Formula	Space group	Method	Bulk modulus [GPa]	measured
Ca2SbH	P4/nmm	DFT (PBEsol)	45	-
rhombohedral Hf₃NbAl₈	R3m	r2SCAN meta-GGA	133	-
stolzite (lead tungsten oxide)	-	r2SCAN meta-GGA	76	bulk modulus = 66 GPa (powder, equation of state fitted to measured pressure-volume data)
trigonal ordered Mg₀.₅Zn₁.₅RhSi	P3m1	r2SCAN meta-GGA	135	-
orthorhombic ScZrZn₆	Amm2	r2SCAN meta-GGA	100	-
monoclinic Sn₂GeS₂Se₄	C2/m	PET-OMat-S+D3(BJ) (machine-learned potential)	37	-
orthorhombic CsBaI₃	Pnma	r2SCAN meta-GGA	11	-
cubic TbPtAs	F4̄3m	BEEF-vdW	87	-
rhombohedral CuAl₃O₆	R3	r2SCAN meta-GGA	241	-
monoclinic Tb₂PtSn	P2₁/m	r2SCAN meta-GGA	81	-
rhombohedral Cd₃BeS₃Te	R3m	PET-OMAD-S (machine-learned potential)	59	-
orthorhombic BiAsS₃	Pnma	r²SCAN+rVV10	28	-
cubic HoCu₂In	Fm3̄m	r2SCAN meta-GGA	98	-
hexagonal SrPd₂Al₃	P6/mmm	r2SCAN meta-GGA	98	-
cubic NaBa₂TcH₆	Fm3̄m	r2SCAN meta-GGA	53	-
In4PAsSb2	I-4	PET-MAD-S 1.6 (machine-learned potential)	51	-
tetragonal La₂Ir₄SnSb₃	P4̄m2	r2SCAN meta-GGA	142	-
NbPt3	P63/mmc	DFT (PBEsol)	282	-
Co	Fm-3m	r2SCAN meta-GGA	213	bulk modulus = 182 GPa (300 K)
orthorhombic HoOsB₂	Pnma	r2SCAN meta-GGA	222	-
monoclinic Fe₄Rh₃Pt₂	C2/m	r2SCAN meta-GGA	216	-
tetragonal FeAlSi	I4mm	r2SCAN meta-GGA	164	-
orthorhombic NaSb₃O₄Br₂	Amm2	r²SCAN+rVV10	58	-
Ca3Mg2Cu2Sb4	P-3m1	r²SCAN+rVV10	53	-
PdAu4In2	Cmmm	r2SCAN meta-GGA	118	-
Ta4Ir5Zn	P4/mmm	r2SCAN meta-GGA	272	-
orthorhombic HgNi₃O₄	Pmmm	r²SCAN+U	181	-
FeIn2S4	I-42m	r²SCAN+rVV10	39	-
Tl2In2BrCl5	P1	PET-OMAD-S (machine-learned potential)	18	-
tetragonal Zr₅NbRu₄	P4/mmm	r2SCAN meta-GGA	174	-
Na5CoH8	Cmmm	r2SCAN meta-GGA	24	-
monoclinic Sr₂BiAuO₆	C2/m	r2SCAN meta-GGA	105	-